Tables give the ionization potential of yttrium as 600 kJ/mol.

The ionization potential of zirconium is 640 kJ/mol.